First-principles data

HSE run on Na3PaO4 (Cmmm) finished: calculated E_g (direct) = 4.99 eV, calculated band gap with SOC = 4.87 eV, calculated smallest same-k valence-to-conduction gap with SOC = 4.87 eV
r2SCAN+U shifted to the HSE06 gap run on Li4NiTiO6 (C2) finished: refractive index along c* at a wavelength of 589 nm = 2.32, refractive index n_b at 589 nm = 2.54, real part of the refractive index for E ∥ a at 589 nm = 2.55
r2SCAN + spin-orbit coupling run on YP5 (P21/m), p-type conduction (remark: The undoped crystal's own electrons and holes change the coefficient by 10 μV/K or more up to 10¹⁹ per cm³ at 600 K and up to 10²⁰ at 900 K, and the second set's often at heavier doping and lower temperature too. Those values, of which some even have their sign reversed, hang on the gap, and on giving electrons and holes the same relaxation time. r2SCAN usually makes a gap too narrow. HSE06 gives these bands a gap of 0.70 eV) finished: S (300 K, doping 1e+18 cm⁻³) = 457 μV/K, S (300 K, doping 1e+19 cm⁻³) = 265 μV/K, S (300 K, doping 1e+20 cm⁻³) = 106 μV/K, S (300 K, doping 1e+21 cm⁻³) = 53 μV/K
r2SCAN+rVV10 run on CeTe2S (Cmcm) finished: atomic volume = 28.1 Å^3/atom
r2SCAN+rVV10 run on ZrSe3 (P21/m) finished: in-plane electron effective mass = 0.28 m0, density-of-states mass of conduction electrons = 1.5 m0, effective density of states for electrons at T = 300 K = 4.7e+19 per cm³, gap to the next-higher conduction band = 0.18 eV, effective hole mass = 0.62 m0, effective mass of holes within the layers = 0.45 m0
r²SCAN run on Ag2Au5Zn (I4/mmm) (remark: metallic, and in good metals electrons carry most of the heat) finished: B/G = 5.48, longitudinal sound velocity = 3.30 km/s, shear sound velocity = 1.27 km/s, mean acoustic wave velocity = 1.44 km/s, Debye temp. = 166 K, minimum lattice thermal conductivity = 0.49 W m⁻¹ K⁻¹
r2SCAN+U run on La2MgNiO6 (C2/m) finished: Mg quadrupolar coupling constant C_Q (absolute value) = 0.846 MHz, highest nuclear quadrupole resonance frequency of magnesium = 0.248 MHz, nickel electric field gradient (V_zz) = -0.34 ×10²¹ V/m², η_Q(Ni) = 0.44, Ni quadrupolar coupling constant C_Q (absolute value) = 1.34 MHz, highest nuclear quadrupole resonance frequency of nickel = 0.690 MHz
r2SCAN+rVV10 run on K3Pu3VS8 (R-3m) finished: N(E_F) including spin-orbit coupling = 0.67 per eV per atom
DFT-LDA run on Zr2N2Te (P63/mmc), (0001)-plane biaxial strain: +1% finished: density of states within about 0.2 eV of the Fermi energy = 0.113 states/eV per atom
HSE06+BSE run on NaCdPS4 (I-4) finished: binding energy of the lowest Q = 0 exciton = 1.180 eV, lowest bright exciton energy = 3.633 eV, refractive index at λ = 589 nm from the Bethe–Salpeter equation = 2.292
r2SCAN with HSE06 band edges run on Be2Sn2As3P (C2), Sb atom occupying a Sn lattice site (SbSn), growth conditions giving the lowest defect formation energy finished: formation energy with the Fermi level at midgap = 1.16 eV
HSE run on AlTaO4 (Pbcn) finished: calculated E_g = 4.99 eV
r²SCAN run on MgZn2O3 (Imm2) finished: density-of-states mass of conduction electrons = 0.27 m0, effective density of states for electrons at T = 300 K = 3.6e+18 per cm³, effective hole mass = 1.6 m0, hole density-of-states effective mass = 2.7 m0, N_v at 300 K = 1.1e+20 per cm³, splitting of the top two valence bands = 0.02 eV
r2SCAN with HSE06 band edges run on NaS2 (I-42d), Cl atom occupying a S lattice site (ClS), 16e site (0.03, 0.25, 0.3) (remark: further charges may be stable) finished: ZPL of the conduction-band-to-defect transition (initial charge state 0) = 1.40 eV, relaxation energy for electron capture in charge state 0 = 0.47 eV, ⟨ħω⟩ (e⁻ capture, initial q = 0) = 41 meV, lower bound on the Huang–Rhys factor S for electron capture in charge state 0 = 11.6, classical energy barrier to non-radiative electron capture by the defect in charge state 0 = 0.46 eV, luminescence peak if a centre of charge 0 captures an electron radiatively = 0.93 eV
r2SCAN+rVV10 run on Ba4N2F (R-3m) finished: average net Bader charge per Ba atom = 1.14 e, average net Bader charge per N atom = -1.83 e, average net Bader charge per F atom = -0.90 e
r²SCAN run on Sr2PbZrO6 (P21/c) finished: effective mass of holes in the a direction = 2.5 m0, b-axis hole mass m_h,b = 2.6 m0, hole effective mass m_h* normal to the (001) plane = 3.8 m0
OFR2 run on TiPd3 (I4/mmm) finished: atomic volume = 14.6 Å^3/atom [experimental value: TiPd3 (Pm-3m): volume = 13.94 Å³/atom (diffraction)]
r²SCAN run on CaFe2Al9 (P6/mmm) finished: real part of the relative permittivity at 633 nm = 17, ε_2 at 633 nm = 35
r²SCAN run on Sc2HfO5 (Cmcm) finished: atomic volume = 13.4 Å^3/atom
HSE run on Ir6Pt (C2/m) finished: Debye characteristic temperature from elastic data = 433.6 K
r²SCAN run on Pd3Pb (Pm-3m) finished: unit-cell parameter a = 4.078 angstrom, density = 12.89 g/cm3, mean nearest-neighbour distance = 2.883 angstrom [experimental value: a = 4.01 Å (L1_2 (AuCu3 type)), density = 13.32 g/cm³ (zvyagintsevite)]
r2SCAN+rVV10 run on HgGeI4 (C2/m) finished: E_above_hull = 26 meV/atom, cohesive energy = 2.06 eV atom⁻¹, density = 6.04 g/cm3, formation energy per atom including spin-orbit coupling = -0.282 eV atom⁻¹
r2SCAN+rVV10 run on AcPdSb (P63/mmc) finished: average net Bader charge per Ac atom = 1.77 e, average net Bader charge per Pd atom = -0.87 e, average net Bader charge per Sb atom = -0.90 e
PBEsol+DMFT run on antiperovskite Ti3InN finished: largest screened d-shell local moment in the paramagnetic phase = 0.273 Bohr magnetons, largest instantaneous d-electron local moment = 1.615 Bohr magnetons